Sc2GaN3 (space group I4/mmm), at 9 GPa by HSE → length of lattice vector a 3.098 Å, c 13.01 Å, mass density 5.365 g/cm3, mean distance to the closest neighbouring atom 2.122 Å, minimum distance from N to its nearest neighbors 2.121 Å, maximum first-shell N–neighbour separation r_max 2.258 Å
Rb2CO3 (rubidium carbonate) (space group P2_1/c) by r2SCAN0 → length of lattice vector a 5.840 Å, unit cell dimension b 9.998 Å, c 7.384 Å, β angle 98.02 degrees
MoPt2-type VPt2 (space group Immm), +1% biaxial strain in the (001) plane by r²SCAN → length of lattice vector a 2.747 Å, unit cell dimension b 3.833 Å, c 8.299 Å, mass density 16.76 g/cm3, mean distance to the closest neighbouring atom 2.691 Å, minimum distance from Pt to its nearest neighbors 2.681 Å [observed: VPt2 (Immm): a = 2.73, b = 3.8, c = 8.323 Å (diffraction, on the paper's own axes)]
fluorite-type strontium chloride (space group Fm-3m) by GGA-PBEsol → length of lattice vector a 6.914 Å, mass density 3.185 g/cm3, mean distance to the closest neighbouring atom 2.994 Å, minimum distance from Cl to its nearest neighbors 2.994 Å, maximum first-shell Cl–neighbour separation r_max 2.994 Å [observed: a = 6.98 Å (C1 (fluorite or antifluorite type)), density = 3.052 g/cm³ (fluorite, 300 K, X-ray density)]
Pd5Te2 (space group C2/m) by r²SCAN → length of lattice vector a 14.04 Å, unit cell dimension b 5.922 Å, c 6.586 Å, mass density 10.67 g/cm3, mean distance to the closest neighbouring atom 2.707 Å, ∠(a, c) of the conventional cell 116.5 degrees
tetragonal barium titanate (space group P4mm) by BEEF-vdW → length of lattice vector a 3.993 Å, c 4.253 Å [observed: a = 3.999, c = 4.022 Å (diffraction)]
Mo5Fe3Ni2 (space group Cm), at 10 GPa by r²SCAN → length of lattice vector a 10.07 Å, unit cell dimension b 2.509 Å, c 10.35 Å, mass density 9.744 g/cm3, mean distance to the closest neighbouring atom 2.490 Å, average of the 12 shortest interatomic distances from the Fe site 2.634 Å
ordered Mg2Ta0.5Nb0.5N3 (space group C2) by r²SCAN → length of lattice vector a 9.474 Å, unit cell dimension b 6.155 Å, c 5.691 Å, mass density 5.141 g/cm3, mean distance to the closest neighbouring atom 2.008 Å, ∠(a, c) of the conventional cell 117.6 degrees
ordered K0.5Na0.5Sr0.5Ca0.5I3 (space group R3) by GGA-PBEsol → length of lattice vector a 8.240 Å, c 21.62 Å, mass density 3.727 g/cm3, mean distance to the closest neighbouring atom 3.165 Å, minimum distance from K to its nearest neighbors 3.387 Å, maximum first-shell K–neighbour separation r_max 3.574 Å
Hg3AsS4Cl (space group P6_3mc) by rVV10 → length of lattice vector a 7.650 Å, c 8.925 Å [observed: a = 7.451, c = 9.003 Å (hexagonal)]
hematite (ferric oxide) by GGA-PBEsol → length of lattice vector a 4.920 Å, c 13.645 Å [observed: a = 5.035 Å (hematite)]
LiAgPb2I6 (space group R3), at 8 GPa by r²SCAN → length of lattice vector a 7.438 Å, c 19.09 Å, mass density 7.029 g/cm3, mean distance to the closest neighbouring atom 2.820 Å, minimum distance from I to its nearest neighbors 2.732 Å, maximum first-shell I–neighbour separation r_max 3.167 Å
ordered InSe0.5S0.5, two-dimensional (2D) nanosheet, two layers, turned 180°, S over Se by r2SCAN+D3(BJ) → length of lattice vector a 3.936 Å, mean distance to the closest neighbouring atom 2.583 Å, distance between the outermost atomic planes 14.29 Å, spacing d between monolayer centers in the bilayer 9.050 Å
In4NSb3 (space group I222), at 8 GPa by GGA-PBEsol → length of lattice vector a 3.137 Å, unit cell dimension b 7.508 Å, c 14.36 Å, mass density 8.232 g/cm3, mean distance to the closest neighbouring atom 2.472 Å, minimum distance from Sb to its nearest neighbors 2.866 Å
MgAu5Ag2 (space group C2/m), cadmium-for-magnesium substitution (Cd_Mg), 1 in 4 by r²SCAN → length of lattice vector a 5.772 Å, unit cell dimension b 5.778 Å, c 8.829 Å, ⟨d⟩ from the doped site to its 12 NNs 2.926 Å, change in average atomic volume 0.607 %
Ca2InSbO6 (space group C2/m), +0.8% biaxial strain in the (100) plane by r²SCAN → length of lattice vector a 9.682 Å, unit cell dimension b 5.694 Å, c 5.667 Å, mass density 5.370 g/cm3, mean distance to the closest neighbouring atom 2.072 Å, minimum distance from O to its nearest neighbors 1.987 Å
ordered AlP0.125As0.625Sb0.25 (space group Cm), zinc-for-aluminum substitution (Zn_Al) (site 3 of 8), 1 in 24 by r²SCAN → length of lattice vector a 7.040 Å, unit cell dimension b 4.070 Å, c 26.98 Å, ⟨d⟩ from the doped site to its 4 NNs 2.475 Å, change in average atomic volume -0.195 %
chalcopyrite AgGaSe2 (space group I-42d) by vdW-DF2 → length of lattice vector a 6.266 Å, c 11.538 Å [observed: a = 5.985, c = 10.9 Å (chalcopyrite, 298 K)]
CaCuGa2Si (space group Imm2) by r²SCAN → length of lattice vector a 4.041 Å, unit cell dimension b 4.142 Å, mass density 5.104 g/cm3
Ba2PdCuN (space group P4/mmm), carbon-for-nitrogen substitution (C_N), 1 in 6 by r²SCAN → length of lattice vector a 5.683 Å, c 3.672 Å, ⟨d⟩ from the doped site to its 2 NNs 1.838 Å, change in average atomic volume 0.707 %
rock-salt SrS (space group Fm-3m) by optB86b-vdW → length of lattice vector a 6.002 Å [observed: a = 6.02 Å (cubic)]
ZnSnPAs (space group R3m) by r²SCAN → length of lattice vector a 4.062 Å, c 20.12 Å, mass density 5.025 g/cm3, mean distance to the closest neighbouring atom 2.463 Å
ordered Mg0.25Cd0.75S0.5Se0.5 (space group R3m) by HSE → length of lattice vector a 4.213 Å, c 41.40 Å, mass density 4.569 g/cm3, mean distance to the closest neighbouring atom 2.566 Å, minimum nearest-neighbour distance 2.524 Å
VNiSb (space group F-43m), at 2.5 GPa by r²SCAN → length of lattice vector a 5.830 Å, mass density 7.756 g/cm3, mean distance to the closest neighbouring atom 2.525 Å, average of the 8 shortest interatomic distances from the Ni site 2.525 Å [observed: VNiSb (half-Heusler, F-43m) at ambient pressure: a = 5.78 Å]
Ti3Pt2Zn (space group Pmma), Hf substituting for Ti (next to 4 Pt, 4 Ti and 4 Zn), 1 in 12 by GGA-PBEsol → length of lattice vector a 13.52 Å, unit cell dimension b 2.822 Å, c 4.754 Å, ⟨d⟩ from the doped site to its 12 NNs 2.793 Å, change in average atomic volume 1.435 %
ScRuC2 (space group P4/nmm) by r²SCAN → length of lattice vector a 3.561 Å, c 7.366 Å, mass density 6.046 g/cm3, mean distance to the closest neighbouring atom 1.776 Å, mean bond length at the Ru site for 4-fold coordination 2.143 Å
Ti2Nb4Co7 (space group R3m), hafnium-for-titanium substitution (Hf_Ti) (15-fold site), 1 in 8 by r²SCAN → length of lattice vector a 4.851 Å, c 26.19 Å, ⟨d⟩ from the doped site to its 15 NNs 2.932 Å, change in average atomic volume 0.625 %
Pt2Ni3TiAl6 (space group Amm2), +1.5% uniaxial strain along [100] by r²SCAN → length of lattice vector a 2.888 Å, unit cell dimension b 6.529 Å, c 17.14 Å, mass density 7.972 g/cm3, mean distance to the closest neighbouring atom 2.528 Å, minimum distance from Pt to its nearest neighbors 2.588 Å
Ni2CuZn4 (space group I4/mmm) by r²SCAN → length of lattice vector a 5.778 Å, c 5.503 Å, mass density 7.998 g/cm3, mean distance to the closest neighbouring atom 2.463 Å
PrNi5 (space group P6/mmm) by LAK → length of lattice vector a 5.059 Å, c 3.999 Å [observed: a = 4.95, c = 3.97 Å (Zn5Ca type)]
RbNiO6I (space group P312), at 4.5 GPa by HSE → length of lattice vector a 4.888 Å, c 6.157 Å, mass density 4.785 g/cm3, mean distance to the closest neighbouring atom 1.950 Å, minimum distance from Rb to its nearest neighbors 2.744 Å, maximum first-shell Rb–neighbour separation r_max 2.744 Å
α-magnesium hydride (space group P4_2/mnm) by BEEF-vdW → length of lattice vector a 4.546 Å, c 3.020 Å [observed: a = 4.517, c = 3.021 Å (rutile, 298 K)]